DFT results

## monoclinic K₂GaNp₃O₁₂ in C2/m, #12
r²SCAN results
crystal binding energy relative to isolated atoms: 5.50 eV per atom
mass per unit volume: 5.67 g cm⁻³
energy of formation including the spin-orbit interaction: -2.685 eV per atom

## monoclinic LiTl₂LaCl₆ in P2₁/c, #14
r2SCAN+rVV10 results
electric field gradient Vzz at Li: -0.012 ×10²¹ V/m²
quadrupole asymmetry parameter for lithium: 0.34
absolute value of eQV_zz/h at the lithium nucleus: 0.011 MHz
Li NQR frequency ν_NQR (highest line): 0.006 MHz
electric field gradient Vzz at Tl: -3.69 ×10²¹ V/m²
quadrupole asymmetry parameter for thallium: 0.53

## amorphous Sb57Se43
r2SCAN+rVV10 results
remark: a learned potential made the glass
harmonic heat capacity at 100 K: 0.191 J/g·K
harmonic heat capacity at 150 K: 0.216 J/g·K
harmonic heat capacity at 200 K: 0.226 J/g·K
harmonic heat capacity at 250 K: 0.231 J/g·K
harmonic heat capacity at room temperature: 0.234 J/g·K
harmonic heat capacity at 400 K: 0.237 J/g·K

## cubic TaCo₂ in Fd3̄m, #227, +1.5% biaxial strain in the (001) plane, other dimensions held
EAM (force field) results
elastic strain energy: 7.445 meV/atom
average in-plane normal stress (+ tensile, − compressive): 5.909 GPa

## Laves phase CsBi₂ in Fd3̄m, #227
r2SCAN+rVV10 results
modulus of rigidity: 12.0 GPa
E-modulus: 32.1 GPa
lateral contraction ratio ν: 0.34
mass per unit volume: 8.05 g cm⁻³
bulk modulus (K): 32.6 GPa
universal anisotropy index A^U: 0.12

## triclinic CaNiP₂O₇ in P1̄, #2
r2SCAN+U and HSE06 results
ε∞: 2.86
phonon contribution to the static permittivity: 5.10
index of refraction (n): 1.69
optical birefringence: 0.025
sub-bandgap reflectance: 0.066
high-frequency polarizability α∞: 11.4 Å³ per formula unit

## tetragonal Ti₂Co₂SnSe in P4̄m2, #115
HSE06 results
computed direct gap Eg^dir: 1.34 eV

## Pa2MoO6 in I4/mmm
r²SCAN results
formation energy relative to the convex hull: 169 meV/atom
crystal binding energy relative to isolated atoms: 7.11 eV per atom
mass per unit volume: 9.90 g cm⁻³
energy of formation including the spin-orbit interaction: -3.192 eV per atom

## NaGeS2 in P2/m
r²SCAN results
electric field gradient Vzz at Ge: -10.5 ×10²¹ V/m²
quadrupole asymmetry parameter for germanium: 0.44
absolute value of eQV_zz/h at the germanium nucleus: 49.9 MHz
Ge NQR frequency ν_NQR (highest line): 8.18 MHz

## orthorhombic Ca₄Au₄AsP₃ in Imm2, #44
HSEsol+SOC results
computed energy band gap: 0.00 eV

## orthorhombic BaAu₃P in Cmcm, #63
r²SCAN results
ħω_p (intraband, unscreened): 3.26 eV
lowest principal unscreened plasma frequency: 3.11 eV
lowest volume plasmon energy Ep: 12.27 eV
plasmonic quality factor −ε1/ε2 at 633 nm: 0.02
percentage of solar radiation absorbed by an opaque slab: 47 %
VLT (10 nm film): 35 %

## hexagonal Ta₂Ti₃C₂N₃ in P6̄m2, #187
GGA-PBEsol results
shear sound speed (polycrystalline): 3.754 km s⁻¹
ΘD (elastic): 573.2 K

## Ba5Cr5O14 in P-3m1
r²SCAN results
bulk modulus: 105 GPa

## cubic Ba₄N₃F in Pm3̄m, #221
GGA-PBEsol results
density of states within about 0.2 eV of the Fermi energy: 1.291 states/eV per atom

## orthorhombic Zr₂NbCo₂ in Immm, #71
HISS results
computed energy band gap: 0.00 eV

## hexagonal GdAgTl in P6̄m2, #187
r²SCAN results
ΔEf: -0.35 eV per atom

## monoclinic Li₂PbCeSe₄ in P2/m, #10
r²SCAN results
mean Li Bader volume: 4.3 Å^3
mean Pb Bader volume: 24.6 Å^3
mean Ce Bader volume: 19.7 Å^3
mean Se Bader volume: 36.5 Å^3

## Sr2Pt4Al3Sn in P-4m2, (100) surface, ending in SrPt2Al2 over SrPt2AlSn
r²SCAN results
work function: 3.87 eV

## IrB2 in Pmmn, (001) surface, 8.0 Å film
LDA results
remark: doubtful: it includes the strain energy of another functional's geometry
surface energy γ: 2.92 J m-2

## NiCuAl2 in P-6m2
r²SCAN results
volume per atom: 12.7 Å³ per atom

## orthorhombic SiS₂ in I2₁2₁2₁, #24
r²SCAN results
volume per atom: 21.6 Å³ per atom
experimental value: SiS2 (I-42d): volume 21.34 Å³/atom (diffraction)

## ScNi₂ (100) on SiO₂ (001) (I4̄2d)
r2SCAN+rVV10 with HSE06 band edges results
remark: this method failed a lab check: a barrier's change between two metals on one substrate
Ec − EF at the interface: 2.25 eV
EF − Ev at the interface: 5.58 eV

## BaTe3 in P-421m, temperature: 300
r2SCAN+rVV10 results
largest eigenvalue of κ_lat (r2SCAN, phonon BTE, T = 300 K): 0.96 W/(m·K)
Tr(κL)/3 of the isotopically pure material at room temperature (BTE, r2SCAN functional): 0.84 W/(m·K)
fractional four-phonon contribution to the inverse lifetime of heat-carrying phonons at room temperature from Boltzmann transport theory at the r2SCAN level: 9.4 %
κ-weighted median phonon MFP (r2SCAN, BTE, 300 K): 8.1 nm
lattice thermal conductivity along the a axis at room temperature from the Boltzmann transport equation with r2SCAN: 0.77 W/(m·K)
b-axis lattice thermal conductivity at room temperature from the Boltzmann transport equation with r2SCAN: 0.77 W/(m·K)

## tetragonal EuBi₂O₄Cl in P4/mmm, #123, at 300 K
r²SCAN results
median group velocity of heat-carrying phonons along the direction of lowest thermal conductivity: 1.0 km s⁻¹
κ-weighted median phonon lifetime for transport along the least conductive direction: 25 ps